{"compound": "monoclinic NaSb", "space_group": "P21/c", "method": "r2SCAN, harmonic", "ratio of the lowest phonon gap's upper edge to its lower (1 if there is no gap) by r2SCAN": 1, "zero-point energy by r2SCAN [meV per atom]": 20.5, "vibrational entropy at 298 K by r2SCAN [J/(mol K)]": 87.6, "measured": "standard entropy 99.8 J/(mol K) (298 K)"}
{"compound": "orthorhombic YInS3", "space_group": "P212121", "system": "element: In", "method": "r2SCAN, harmonic", "ratio of the lowest phonon gap's upper edge to its lower (1 if there is no gap) by r2SCAN": 1, "zero-point energy by r2SCAN [meV per atom]": 34.6, "vibrational entropy at 298 K by r2SCAN [J/(mol K)]": 161.0, "mean frequency of In's vibrations by r2SCAN [cm⁻¹]": 118, "mean force constant of In by r2SCAN [N/m]": 122, "root-mean-square displacement of In along one axis at 0 K by r2SCAN [Å]": 0.0405}
{"compound": "Nb3Te", "space_group": "Pm-3n", "method": "r2SCAN, harmonic", "ratio of the lowest phonon gap's upper edge to its lower (1 if there is no gap) by r2SCAN": 1, "zero-point energy by r2SCAN [meV per atom]": 31.4, "vibrational entropy at 298 K by r2SCAN [J/(mol K)]": 127.6}
{"compound": "CaGeO3 perovskite", "space_group": "Pnma", "method": "r2SCAN, harmonic", "ratio of the lowest phonon gap's upper edge to its lower (1 if there is no gap) by r2SCAN": 1.09, "zero-point energy by r2SCAN [meV per atom]": 68.4, "vibrational entropy at 298 K by r2SCAN [J/(mol K)]": 86.0, "measured": "CaGeO3 (triclinic, P-1): standard entropy 87.4 J/(mol K) (298 K)"}
{"compound": "inverse spinel Zn2SnO4", "space_group": "Imma", "method": "r2SCAN, harmonic", "ratio of the lowest phonon gap's upper edge to its lower (1 if there is no gap) by r2SCAN": 1, "zero-point energy by r2SCAN [meV per atom]": 62.6, "vibrational entropy at 298 K by r2SCAN [J/(mol K)]": 140.0}
{"compound": "rhombohedral Al2S3", "space_group": "R-3c", "method": "r2SCAN, harmonic", "ratio of the lowest phonon gap's upper edge to its lower (1 if there is no gap) by r2SCAN": 1, "zero-point energy by r2SCAN [meV per atom]": 51.8, "vibrational entropy at 298 K by r2SCAN [J/(mol K)]": 106.0, "measured": "Al2S3 (P61): standard entropy 116.9 J/(mol K) (single crystal, 298 K)"}
{"compound": "orthorhombic SrY2O4", "space_group": "Pnma", "system": "element: Sr", "method": "r2SCAN, harmonic", "ratio of the lowest phonon gap's upper edge to its lower (1 if there is no gap) by r2SCAN": 1.08, "zero-point energy by r2SCAN [meV per atom]": 53.4, "vibrational entropy at 298 K by r2SCAN [J/(mol K)]": 158.2, "mean frequency of Sr's vibrations by r2SCAN [cm⁻¹]": 138, "mean force constant of Sr by r2SCAN [N/m]": 115, "root-mean-square displacement of Sr along one axis at 0 K by r2SCAN [Å]": 0.0398}
{"compound": "zircon-type BiVO4", "system": "element: Bi", "method": "r2SCAN, harmonic", "ratio of the lowest phonon gap's upper edge to its lower (1 if there is no gap) by r2SCAN": 1.61, "zero-point energy by r2SCAN [meV per atom]": 63.5, "vibrational entropy at 298 K by r2SCAN [J/(mol K)]": 147.6, "mean frequency of Bi's vibrations by r2SCAN [cm⁻¹]": 83, "mean force constant of Bi by r2SCAN [N/m]": 132, "root-mean-square displacement of Bi along one axis at 0 K by r2SCAN [Å]": 0.0352}
{"compound": "γ-Fe2SiO4", "method": "harmonic phonons (r2SCAN, with PBEsol+U's Born charges)", "ratio of the lowest phonon gap's upper edge to its lower (1 if there is no gap) by r2SCAN": 1.03, "zero-point energy by r2SCAN [meV per atom]": 76.9, "vibrational entropy at 298 K by r2SCAN [J/(mol K)]": 115.5, "harmonic heat capacity at 298 K by r2SCAN [J/(mol K)]": 125.3, "measured": "standard entropy 140.2 J/(mol K) (298 K, PPMS relaxation calorimetry), heat capacity 131.1 J/(mol K) (298 K, PPMS relaxation calorimetry)"}
{"compound": "cubic ZnGa26N27", "space_group": "F-43m", "system": "element: N", "method": "r2SCAN, harmonic", "ratio of the lowest phonon gap's upper edge to its lower (1 if there is no gap) by r2SCAN": 1.5, "zero-point energy by r2SCAN [meV per atom]": 77.2, "vibrational entropy at 298 K by r2SCAN [J/(mol K)]": 880, "mean frequency of N's vibrations by r2SCAN [cm⁻¹]": 592, "mean force constant of N by r2SCAN [N/m]": 302, "root-mean-square displacement of N along one axis at 0 K by r2SCAN [Å]": 0.0485}
{"compound": "TaMo2GaB4", "space_group": "Pmmm", "method": "r2SCAN, harmonic", "ratio of the lowest phonon gap's upper edge to its lower (1 if there is no gap) by r2SCAN": 1.7, "zero-point energy by r2SCAN [meV per atom]": 74.3, "vibrational entropy at 298 K by r2SCAN [J/(mol K)]": 140.8}
{"compound": "orthorhombic Zn4H2SCl4", "space_group": "Cmc21", "method": "r2SCAN, harmonic", "ratio of the lowest phonon gap's upper edge to its lower (1 if there is no gap) by r2SCAN": 1.28, "zero-point energy by r2SCAN [meV per atom]": 61.7, "vibrational entropy at 298 K by r2SCAN [J/(mol K)]": 334}
{"compound": "monoclinic Zn2Si2AsP3", "space_group": "C2", "method": "r2SCAN, harmonic", "ratio of the lowest phonon gap's upper edge to its lower (1 if there is no gap) by r2SCAN": 1.16, "zero-point energy by r2SCAN [meV per atom]": 50.1, "vibrational entropy at 298 K by r2SCAN [J/(mol K)]": 196.0}
{"compound": "Mg13TeS12", "space_group": "C2/m", "method": "r2SCAN, harmonic", "ratio of the lowest phonon gap's upper edge to its lower (1 if there is no gap) by r2SCAN": 1, "zero-point energy by r2SCAN [meV per atom]": 40.3, "vibrational entropy at 298 K by r2SCAN [J/(mol K)]": 692}
{"compound": "LiIn5Se4S4", "space_group": "F-43m", "method": "r2SCAN+rVV10, harmonic", "ratio of the lowest phonon gap's upper edge to its lower (1 if there is no gap) by r2SCAN": 1.04, "zero-point energy by r2SCAN [meV per atom]": 32.5, "vibrational entropy at 298 K by r2SCAN [J/(mol K)]": 484}
{"compound": "FeCo2Si6", "space_group": "P-3m1", "method": "r2SCAN, harmonic", "ratio of the lowest phonon gap's upper edge to its lower (1 if there is no gap) by r2SCAN": 1, "zero-point energy by r2SCAN [meV per atom]": 51.3, "vibrational entropy at 298 K by r2SCAN [J/(mol K)]": 198.9}
{"compound": "orthorhombic SrHf4N6", "space_group": "Cmcm", "method": "r2SCAN, harmonic", "ratio of the lowest phonon gap's upper edge to its lower (1 if there is no gap) by r2SCAN": 1.04, "zero-point energy by r2SCAN [meV per atom]": 64.0, "vibrational entropy at 298 K by r2SCAN [J/(mol K)]": 233}
{"compound": "orthorhombic Ho2TeS2", "space_group": "Immm", "method": "r2SCAN, harmonic", "ratio of the lowest phonon gap's upper edge to its lower (1 if there is no gap) by r2SCAN": 1.15, "zero-point energy by r2SCAN [meV per atom]": 28.9, "vibrational entropy at 298 K by r2SCAN [J/(mol K)]": 190.0}
{"compound": "tetragonal LaAl11", "space_group": "I41/amd", "method": "r2SCAN, harmonic", "ratio of the lowest phonon gap's upper edge to its lower (1 if there is no gap) by r2SCAN": 1, "zero-point energy by r2SCAN [meV per atom]": 39.6, "vibrational entropy at 298 K by r2SCAN [J/(mol K)]": 341}
{"compound": "orthorhombic CaAlO(BO3)", "space_group": "Ccc2", "method": "r2SCAN, harmonic", "ratio of the lowest phonon gap's upper edge to its lower (1 if there is no gap) by r2SCAN": 1.09, "zero-point energy by r2SCAN [meV per atom]": 96.0, "vibrational entropy at 298 K by r2SCAN [J/(mol K)]": 108.5}
{"compound": "orthorhombic Sc4As3Se", "space_group": "Cmmm", "method": "r2SCAN, harmonic", "ratio of the lowest phonon gap's upper edge to its lower (1 if there is no gap) by r2SCAN": 1, "zero-point energy by r2SCAN [meV per atom]": 34.0, "vibrational entropy at 298 K by r2SCAN [J/(mol K)]": 241.6}
{"compound": "ScHf3N4", "space_group": "Cmmm", "system": "element: Sc", "method": "r2SCAN, harmonic", "ratio of the lowest phonon gap's upper edge to its lower (1 if there is no gap) by r2SCAN": 1.15, "zero-point energy by r2SCAN [meV per atom]": 62.5, "vibrational entropy at 298 K by r2SCAN [J/(mol K)]": 163.2, "mean frequency of Sc's vibrations by r2SCAN [cm⁻¹]": 268, "mean force constant of Sc by r2SCAN [N/m]": 199, "root-mean-square displacement of Sc along one axis at 0 K by r2SCAN [Å]": 0.0386}
{"compound": "orthorhombic PtSi2", "space_group": "Pnnm", "method": "r2SCAN, harmonic", "ratio of the lowest phonon gap's upper edge to its lower (1 if there is no gap) by r2SCAN": 1.04, "zero-point energy by r2SCAN [meV per atom]": 44.4, "vibrational entropy at 298 K by r2SCAN [J/(mol K)]": 79.8}
{"compound": "tetragonal CuPdVO6", "space_group": "P-421m", "method": "r2SCAN, harmonic", "ratio of the lowest phonon gap's upper edge to its lower (1 if there is no gap) by r2SCAN": 1.01, "zero-point energy by r2SCAN [meV per atom]": 71.4, "vibrational entropy at 298 K by r2SCAN [J/(mol K)]": 151.2}